DFT results

r2SCAN predicts that CoPd2Pt5 [I4/mmm] has a cell volume per atom of 14.8 Å³ per atom.
r2SCAN predicts that neodymium scandium germanide (NdScGe) [I4/mmm] (remark: 4f moments left out) has a largest site-resolved magnetic moment of 0.25 Bohr magnetons, a μ_0M_s of 0.16 T, a magnitude of the spin polarisation P at the Fermi energy of 50 % and a ferromagnetic stabilization energy relative to the lowest competing magnetic order of 15 meV per magnetic atom.
MACE-MPA-0 (machine-learned potential) gives Sn7Si2C3 [Cm] a Voigt–Reuss–Hill shear modulus of 26.43 GPa, a polycrystalline Young's modulus (Hill) of 71.44 GPa, a VRH Poisson's ratio of 0.351, an estimated Vickers hardness (empirical correlation) of 3.991 GPa, an aggregate compressional wave velocity VP of 4.506 km s⁻¹ and a polycrystalline shear wave velocity of 2.157 km s⁻¹.
r2SCAN gives the Sc/GaAs(110) metal-semiconductor junction an areal energy density of the interface of -2.79 J/m².
r2SCAN gives intermetallic Ca2Mg3Au9 [C222] a mean Ca Bader volume of 13.3 Å3, a mean Mg Bader volume of 5.9 Å3 and a mean Au Bader volume of 25.3 Å3.
r²SCAN+D3(BJ) gives ordered HfS1.5Se0.5 [Pm] (-2.25% biaxial strain in the (100) plane) a cell volume per atom of 22.3 Å³ per atom.
r²SCAN+U gives iron gallium ruthenium oxide (FeGaRuO6) [P-31c] (at 300 K) (remark: metallic, and in good metals electrons carry most of the heat; the lattice part leaves out scattering by electrons, so may be too high) a lattice thermal conductivity (κl) along [100] of 5.5 W m-1 K-1, a lattice thermal conductivity along the b axis of 5.5 W m-1 K-1 and a κL along c of 4.6 W m-1 K-1.
r2SCAN predicts that lanthanum copper gallium germanide (La2Cu4Ga3Ge) [P-4m2] has a 5d orbital population per La atom (occupied states) of 2.2, a normalized first moment of the occupied La 5d projected density of states about EF of -2.40 eV, a 4f orbital population per La atom (occupied states) of 0.2, a normalized first moment of the occupied La 4f projected density of states about EF of -1.77 eV, a 3d orbital population per Cu atom (occupied states) of 9.7 and a normalized first moment of the occupied Cu 3d projected density of states about EF of -3.29 eV.
r2SCAN predicts that RbGeH2 [C2] has a lowest zone-center optical phonon frequency (negative if imaginary) of 54.09 cm^-1, a mean clamped-ion dielectric constant of 3.277 and an orientationally averaged refractive index in the long-wavelength limit of 1.810.
r2SCAN predicts that strontium lanthanum tantalum oxide (Sr2LaTa3O11) [Immm] has a cell volume per atom of 14.3 Å³ per atom. In experiments on it, the volume is 13.71 Å³/atom (diffraction).
r²SCAN+rVV10 with HSE06 band edges predicts that Sn on S's site in 2H-SnS2 [P-3m1] (remark: further charges may be stable) has a (1-/2-) defect level above the top of the valence band of 2.28 eV and a (1-/2-) defect level below the bottom of the conduction band of 0.04 eV.
LDA gives intermetallic YAuSn [P6_3mc] an electronic DOS in a window of about ±0.2 eV centered on the Fermi energy of 0.191 states/eV per atom.
r²SCAN+rVV10 and r²SCAN gives SiSe [Cmc2_1] a dimensionless Fröhlich coupling strength for electrons of 0.600, an electron-polaron binding energy Eb of 11 meV, an electron polaron mass of 0.46 m₀, an αh of 0.906, a polaron binding energy Ep (holes) of 16 meV and a polaronic hole mass of 1.1 m₀.
r2SCAN gives intermetallic Zr6Co5Rh [Cmmm] a μ_0M_s of 0.34 T and a spin polarization P at the Fermi energy of 51 %.
r²SCAN+rVV10 gives rubidium zinc chromium sulfide (Rb2ZnCrS4) [Fddd] a rubidium electric field gradient (Vzz) of 3.87 ×10²¹ V/m², a ηQ(Rb) of 0.47, a Rb quadrupolar coupling magnitude of 12.5 MHz, a highest NQR transition frequency for Rb of 6.47 MHz, a zinc electric field gradient (Vzz) of -2.62 ×10²¹ V/m² and a ηQ(Zn) of 0.31.
r2SCAN predicts that intermetallic MoRu4Ga3 [I4/mmm] has an unscreened Drude plasma frequency ħω_p of 3.79 eV, a smallest eigenvalue of the unscreened plasma frequency tensor of 3.11 eV, a first (lowest) plasmon energy of 21.89 eV, a solar absorptance αs (opaque) of 45 %, a light transmittance τv of a 10 nm layer of 14 % and a spectral width of the indefinite-permittivity range of 0.02 eV.
PBEsol predicts that GaV4S8 [F-43m] has a cell length a of 9.512 Å. As measured, GaV4S8 (F-43m) has a = 9.665 Å (295 K, synchrotron powder X-ray diffraction).
r²SCAN+U predicts that SrMgCo(PO4)2 [P-1] has a cell volume per atom of 11.8 Å³ per atom.
r2SCAN predicts that intermetallic Zr4AuIn3 [P4/mmm] has a stiffness coefficient c11 of 161 GPa, a stiffness coefficient c12 of 71.8 GPa, a stiffness coefficient c13 of 86.6 GPa, a stiffness coefficient c33 of 156 GPa, a stiffness coefficient c44 of 82.4 GPa and a stiffness coefficient c66 of 40.1 GPa.
HSEsol gives scandium sulfide (Sc2S3) [Cmc2_1] a formation enthalpy of -2.17 eV/atom. Experimentally, Sc2S3 (Fddd) has a formation enthalpy of -1171.5 kJ/mol, or -2.4284 eV/atom (298 K).
r2SCAN predicts that hexagonal RbZnF3 [P6_3/mmc] (at 300 K) has a percentage ratio of third-order to harmonic forces under classical thermal sampling of 26, a percentage contribution of four-phonon processes to the scattering of heat-carrying phonons of 11 and a tunnelling contribution as a percentage of thermal conductivity of 26.
HSE06 gives V_O in amorphous Y40O60 (remark: this method missed its lab check; a learned potential made the glass; only 2 of 6 sites gave a value) a std. dev. over sites, vertical level vs. VBM, -1 → -2 of 0.01 eV.
r2SCAN predicts that silver lead indium fluoride (Ag2PbInF8) [P-1] has an energy above the convex hull of 44 meV/atom, a crystal binding energy relative to isolated atoms of 3.58 eV/atom, a mass density of 6.55 g/cm³ and a SOC-corrected formation energy of -2.045 eV/atom.
r2SCAN predicts that zirconium indium sulfide (Zr2InS) [R3m] has an interband ε2 averaged over 800–2500 nm of 30.